Simulation summary

At the PBEsol level, Fe2IrCo2NiGa2 [P-4m2, No. 115] shows an average volume per atom of 11.9 A^3/atom.
At the rVV10 level, C3H5N9 [P-1, No. 2] (+1.5% biaxial strain in the (001) plane) shows an average volume per atom of 9.8 A^3/atom. In the lab, unstrained C3H5N9 (P-1) shows a volume of 9.92 Å³/atom (150 K, diffraction).
According to r2SCAN, Zr3Pd2Si4 [C2/m] has an average volume per atom of 16.6 A^3/atom.
At the PBEsol level, MgBe2P2 [P-3m1] shows an average volume per atom of 14.1 A^3/atom.
According to r²SCAN+rVV10, C17H16N2O [P1, No. 1] has an average volume per atom of 8.7 A^3/atom. Experimentally, it has a volume of 9.36 Å³/atom (293 K, diffraction).
According to r2SCAN, RuRh2Pt9 [P4/mmm, No. 123] has an average volume per atom of 14.9 A^3/atom.
According to PBEsol, MnP-type IrSi [Pnma] has an average volume per atom of 14.0 A^3/atom. In the lab, it shows a volume of 13.99 Å³/atom (diffraction).
At the r2SCAN level, Ag2GeAsSe4 [P1, No. 1] shows an average volume per atom of 22.6 A^3/atom.